{"formula": "PdFe2Te4", "sg": "C2/m", "case": "spins up-down-up-down", "xc": "AM05", "remark": "doubtful", "energy difference E − E(ferromagnetic start) [meV per Fe atom]": 22.83}
{"formula": "W3MoSe4S4", "sg": "P3m1", "xc": "r2SCAN+rVV10 and r2SCAN", "highest electromechanical coupling k² in the thickness-shear mode [%]": 0.0, "largest effective e_31 of a substrate-clamped film [C/m²]": 0.06, "energy harvesting figure of merit in the optimum orientation [GPa]": 0.02}
{"formula": "HfZrAg", "sg": "I4mm", "xc": "DFT-LDA", "N(E) within ~0.2 eV of E_F [states/eV per atom]": 0.531, "Fermi velocity averaged over the Fermi surface [10⁵ m/s]": 4.292}
{"formula": "tantalum tin telluride (Ta2Sn3Te10)", "sg": "P-3m1", "xc": "HSE06+D3(BJ)", "N(E) within ~0.4 eV of E_F [states/eV per atom]": 0.355}
{"formula": "Rb2Na3InBr6", "sg": "C2/m", "xc": "HSE", "computed band gap [eV]": 3.67}
{"formula": "half-Heusler ZrCoAs", "xc": "r²SCAN", "single-crystal elastic constant C11 [GPa]": 298, "single-crystal elastic constant C12 [GPa]": 95.8, "single-crystal elastic constant C44 [GPa]": 83.0}
{"formula": "lithium uranium nitride (Li3UN3)", "sg": "Pm-3m", "xc": "HSE", "volume per atom [Å³ per atom]": 11.6}
{"formula": "intermetallic Sn3CuAg2", "sg": "R-3c", "xc": "AM05", "computed band gap [eV]": 0.00}
{"formula": "MnTe2 (manganese ditelluride)", "sg": "Cmcm", "xc": "rVV10", "lattice parameter a [angstrom]": 3.901, "unit cell dimension b [angstrom]": 6.558, "lattice constant c [angstrom]": 12.49}
{"formula": "ZnO (zinc oxide)", "sg": "R3m", "case": "-3% equibiaxial strain in (10-10)", "xc": "GGA-PBEsol", "volume per atom [Å³ per atom]": 11.5, "experiment": "unstrained ZnO (P63mc): volume = 11.90 Å³/atom (293 K, diffraction)"}
{"formula": "intermetallic NiCu2Sn2", "sg": "P-6m2", "xc": "PET-OMat-S (machine-learned potential)", "volume per atom [Å³ per atom]": 16.7}
{"formula": "Zn2SnSiAs4", "sg": "I-42m", "case": "(100) surface plane, slab thickness = 14.2 Å", "xc": "r2SCAN+D3(BJ)", "E_surf [J/m²]": 1.01}
{"formula": "yttrium scandium selenide (YScSe3)", "sg": "C2/m", "case": "Mg incorporated on the Y sublattice", "xc": "r2SCAN+rVV10 with HSE06 band edges", "remark": "further charges may be stable", "charge-state transition level (0/1-) referenced to the VBM [eV]": 0.02, "charge-state transition level (0/1-) under the CBM [eV]": 1.42}
{"formula": "intermetallic BaRuZnGa2", "sg": "P4/mmm", "xc": "r²SCAN", "T_lum (film thickness 10 nm) [%]": 31, "hyperbolic window width [eV]": 0.00, "absorptive part ε_2 of the interband dielectric function averaged from 800 to 2500 nm": 1.6}
{"formula": "Cd2Hg4S3Se3", "sg": "Cm", "case": "-1.6% equibiaxial strain in (100)", "xc": "PET-MAD-S 1.6 (machine-learned potential)", "energy relative to the unstrained structure [meV atom⁻¹]": 1.560, "mean in-plane stress σ_∥ (positive = tensile) [GPa]": -0.569}
{"formula": "RbSb2F7", "sg": "P21/c", "xc": "r2SCAN+rVV10 shifted to the HSE06 gap", "direct absorption edge (α = 1 μm⁻¹) [eV]": 5.78, "computed absorption onset energy minus bandgap [eV]": 0.11, "direct absorption edge (α = 10 μm⁻¹) [eV]": 6.22, "589 nm absorption coefficient due to k-conserving transitions [per μm]": 0.00, "photovoltaic efficiency limit of a 0.5 μm film from direct optical transitions [%]": 0.0}
{"formula": "intermetallic LaNiRu", "sg": "Imma", "xc": "r²SCAN", "volume dependence of the magnetic moment, ∂ln m/∂ln V": 7.20, "bulk modulus B [GPa]": 125}
{"formula": "ZnMnFe4O8", "sg": "F-43m", "xc": "r²SCAN", "computed band gap [eV]": 0.34}
{"formula": "Ca2NCl (calcium nitride chloride)", "sg": "R-3m", "case": "evaluated at temperature T = 300 K", "xc": "r²SCAN", "grain-interior phonon thermal conductivity parallel to a at 100 nm grain size [W/m·K]": 7.3, "b-axis lattice thermal conductivity of a single 100 nm grain [W/m·K]": 7.3, "κ_L along c in a single 100 nm grain [W/m·K]": 3.1}
{"formula": "intermetallic Ta3W", "sg": "P4/mmm", "xc": "r²SCAN", "number of electrons in occupied 5d states per Ta atom": 4.0, "Ta 5d-band center vs. E_F (occupied states) [eV]": -1.88, "number of electrons in occupied 5d states per W atom": 5.0, "W 5d-band center vs. E_F (occupied states) [eV]": -1.95}
{"formula": "Ta5Ge3(101) (I4/mcm) with a TaN(11-20) (P-6m2) overlayer", "xc": "r2SCAN+rVV10", "work of separation [J/m²]": 4.53, "minimum interfacial distance [angstrom]": 1.98, "contact potential difference (CPD) [eV]": 0.80}
{"formula": "NiB", "sg": "Cmcm", "xc": "GGA-PBEsol", "lattice parameter a [angstrom]": 2.892, "unit cell dimension b [angstrom]": 7.311, "lattice constant c [angstrom]": 2.971, "experiment": "a = 2.93 Å (oC8, on the paper's own axes)"}
{"formula": "RbSrH2F", "sg": "P4/mmm", "xc": "HSE", "computed minimum direct band gap [eV]": 3.73, "computed E_g (with SOC) [eV]": 3.71}
{"formula": "intermetallic Rh7Au2", "sg": "P-31m", "xc": "PBEsol+DMFT", "largest paramagnetic-state d-shell local moment at long times [μ_B]": 0.257, "largest instantaneous d-shell magnetic moment [μ_B]": 1.316, "mass enhancement m*/m": 1.263}